First-principles data

With r²SCAN, we obtain for tetragonal FePt4Ni4 [#139] a lattice parameter along the a axis of 7.863 Å and a lattice parameter c of 3.780 Å. With r²SCAN, we obtain for CdHgSTe [R3m] a lattice parameter along the a axis of 4.414 Å and a lattice parameter c of 43.20 Å. Calculations on hexagonal Pd2BiTe [#187] with r²SCAN yield a lattice parameter along the a axis of 4.247 Å, a lattice parameter c of 5.687 Å, a calculated density of 10.27 g/cm³, an avg. NN distance r_NN of 2.833 Å, a shortest Te nearest-neighbour distance of 2.831 Å and a maximum distance from Te to its first-shell neighbors of 2.831 Å. With r²SCAN, we obtain for tetragonal CaMgGa3 [#119] a lattice parameter along the a axis of 4.255 Å, a lattice parameter c of 11.38 Å, a calculated density of 4.408 g/cm³ and an avg. NN distance r_NN of 2.702 Å. With r²SCAN, we obtain for Ga2AlN2As [P3m1] (at 6 GPa) a lattice parameter along the a axis of 3.353 Å, a lattice parameter c of 16.89 Å, a calculated density of 5.441 g/cm³, an avg. NN distance r_NN of 1.998 Å, a shortest Ga nearest-neighbour distance of 1.932 Å and a maximum distance from Ga to its first-shell neighbors of 2.008 Å. Calculations on monoclinic Ba3Sc2Bi4 [#12] (biaxial ε_∥ = +1.5%, (100) plane) with r²SCAN yield a lattice parameter along the a axis of 15.73 Å, a length of lattice vector b of 5.027 Å, a lattice parameter c of 10.97 Å, a calculated density of 6.104 g/cm³, an avg. NN distance r_NN of 3.082 Å and a shortest Sc nearest-neighbour distance of 2.815 Å. Calculations on BaInGe [P3m1] with r²SCAN yield a lattice parameter along the a axis of 4.586 Å, a lattice parameter c of 5.227 Å, a calculated density of 5.664 g/cm³, an avg. NN distance r_NN of 2.962 Å and a shortest interatomic contact of 2.718 Å. With r2SCAN+D3(BJ), we obtain for orthorhombic silicon disulfide [#72] a lattice parameter along the a axis of 5.489 Å, a length of lattice vector b of 9.575 Å, a lattice parameter c of 5.512 Å, a calculated density of 2.114 g/cm³, an avg. NN distance r_NN of 2.128 Å and a shortest S nearest-neighbour distance of 2.128 Å. Experiment gives it a = 5.564 Å (structure determination, on the paper's own axes) and a density of 2 g/cm³. With r²SCAN, we obtain for tetragonal Ir2PtNi [#119] a lattice parameter along the a axis of 3.786 Å, a lattice parameter c of 7.585 Å, a calculated density of 19.49 g/cm³, an avg. NN distance r_NN of 2.677 Å and a shortest Pt–X distance (X any atom) of 2.677 Å. Calculations on a Hf atom occupying a Zr lattice site (Hf(Zr)) in orthorhombic ZrCoSi [#62] (1 in every 8 substituted) with r²SCAN yield a lattice parameter along the a axis of 6.443 Å, a length of lattice vector b of 3.840 Å, a lattice parameter c of 7.070 Å, a doped-site bond distance d_avg, averaged over the 16 nearest neighbours of 2.979 Å and a per-atom volume change ΔV/V_0 of -0.370 %. Calculations on siderite (iron carbonate) with HSE06+D3 (remark: D3 may have made this false) yield a lattice parameter along the a axis of 4.670 Å and a lattice parameter c of 15.253 Å. Experimentally, FeCO3 (R-3c) has a = 4.69, c = 15.42 Å (siderite, powder, natural mineral in iron ore, XRD Rietveld refinement). With r²SCAN, we obtain for a Se atom occupying a S lattice site (Se(S)) in rhombohedral CuHfNS [#166] (1 in every 8 substituted) a lattice parameter along the a axis of 3.641 Å, a lattice parameter c of 29.59 Å, a doped-site bond distance d_avg, averaged over the 4 nearest neighbours of 2.456 Å and a per-atom volume change ΔV/V_0 of 1.032 %. With r²SCAN, we obtain for orthorhombic LiRh2Si [#71] a lattice parameter along the a axis of 4.061 Å, a length of lattice vector b of 4.062 Å, a lattice parameter c of 5.741 Å, a calculated density of 8.445 g/cm³, an avg. NN distance r_NN of 2.486 Å and a mean interatomic distance between silicon and its 8 nearest neighbouring atoms of 2.487 Å. Calculations on cubic MgZrIrIn [#216] with r²SCAN yield a lattice parameter along the a axis of 6.597 Å, a calculated density of 9.774 g/cm³ and an avg. NN distance r_NN of 2.857 Å. With r²SCAN, we obtain for an In atom occupying a Ga lattice site (In(Ga)) in tetragonal Ca5GaGe2 [#140] (1 in every 4 substituted) a lattice parameter along the a axis of 7.776 Å, a lattice parameter c of 15.03 Å, a doped-site bond distance d_avg, averaged over the 8 nearest neighbours of 3.372 Å and a per-atom volume change ΔV/V_0 of 1.057 %. With HSE, we obtain for tetragonal Cs2SCl2Br4 [#139] a lattice parameter along the a axis of 7.556 Å, a lattice parameter c of 10.97 Å, a calculated density of 3.651 g/cm³ and an avg. NN distance r_NN of 2.719 Å. With r²SCAN, we obtain for trigonal IrRh2 [#164] a lattice parameter along the a axis of 2.696 Å, a lattice parameter c of 6.612 Å, a calculated density of 15.87 g/cm³ and an avg. NN distance r_NN of 2.694 Å. With r²SCAN, we obtain for trigonal CrHfAs2 [#164] a lattice parameter along the a axis of 3.708 Å, a lattice parameter c of 6.210 Å, a calculated density of 8.541 g/cm³, an avg. NN distance r_NN of 2.609 Å, a shortest Cr nearest-neighbour distance of 2.571 Å and a maximum distance from Cr to its first-shell neighbors of 2.571 Å. Calculations on full-Heusler Ru2TiSn with revPBE yield a lattice parameter along the a axis of 6.322 Å. With r²SCAN, we obtain for Cd substituting for Al in CuAlSTe [I212121] (1 in 8) a lattice parameter along the a axis of 5.665 Å, a length of lattice vector b of 5.674 Å, a lattice parameter c of 11.40 Å, a doped-site bond distance d_avg, averaged over the 4 nearest neighbours of 2.652 Å and a per-atom volume change ΔV/V_0 of 1.332 %. Calculations on Sm2Ti2O5S2 [I4/mmm] with DFT-LDA yield a lattice parameter along the a axis of 3.769 Å and a lattice parameter c of 22.643 Å. Measurements on it find a = 3.819, c = 22.964 Å (diffraction). Calculations on a Ga atom occupying a Cd lattice site (Ga(Cd)) in stannite-type Cu2CdSiTe4 (1 in every 4 substituted) with r²SCAN yield a lattice parameter along the a axis of 6.184 Å, a lattice parameter c of 11.69 Å, a doped-site bond distance d_avg, averaged over the 4 nearest neighbours of 2.745 Å and a per-atom volume change ΔV/V_0 of -0.524 %. With r²SCAN, we obtain for a Cu atom occupying a Ni lattice site (Cu(Ni)) in B20 nickel monosilicide (1 in every 16 substituted) a lattice parameter along the a axis of 4.480 Å, a doped-site bond distance d_avg, averaged over the 7 nearest neighbours of 2.450 Å and a per-atom volume change ΔV/V_0 of 0.975 %. Calculations on monoclinic CaTe2O5 [#14] with r2SCAN+rVV10 yield a lattice parameter along the a axis of 9.366 Å, a length of lattice vector b of 5.649 Å, a lattice parameter c of 11.037 Å and a β of 115.16 degrees.